DFT results

## hexagonal MgB2(10-11) on top of cubic RbCaF3(100)
r²SCAN+rVV10 results
remark: this method failed a lab check: work of separation
ideal work of separation (W_sep): 0.87 J/m2

## YPaN2Te (space group I4mm)
r2SCAN results
electron effective mass for density of states calculations: 3.3 m_e
NC (300 K): 1.5e+20 cm⁻³
splitting between the lowest and second-lowest conduction bands: 0.08 eV
hole effective mass mh*: 0.45 m_e
mdh*: 2.6 m_e
effective density of states in the valence band at room temperature: 1e+20 cm⁻³

## monoclinic BaBi2 (space group P2_1/m, No. 11), (10-2) slab, Bi-terminated, with BaBi beneath
r²SCAN+rVV10 results
specific surface energy: 0.47 J/m2

## cubic V6RhPd (space group Pm-3, No. 200)
MACE-MPA-0 (machine-learned potential) results
speed of sound (longitudinal, polycrystalline): 5.924 km s⁻¹
vt (polycrystal): 3.024 km s⁻¹
elastic-constant Debye temperature TD: 422.5 K

## tetragonal Cu2ZnGeTe4 (space group I-4, No. 82), Te monovacancy, at the chemical potential limit most favorable to the defect
r²SCAN+rVV10 with HSE06 band edges results
remark: further charges may be stable
E_form (EF at midgap): 1.90 eV

## FeGeIrO6 (space group P-31c)
r²SCAN+U results
stiffness matrix element C11: 372 GPa
stiffness matrix element C12: 184 GPa
stiffness matrix element C13: 131 GPa
stiffness matrix element C33: 240 GPa
stiffness matrix element C44: 98.1 GPa
stiffness matrix element C15: -2.1 GPa

## rhombohedral Sr3LuScO6 (space group R-3c, No. 167)
PBEsol ΔSCF, scaled to measurement results
est. first 4f-to-5d transition energy of Ce(III) in absorption: 1.96 eV

## Cs3Ca2I2Br5 (space group I4/mmm)
r²SCAN+rVV10 shifted to the HSE06 gap results
long-wavelength limit of the optical refractive index n∞: 1.76
ε∞: 3.08
refractive index at 589 nm: 1.79
zero-frequency electronic birefringence Δn(0): 0.014
Δn at 589 nm: 0.016
νd: 31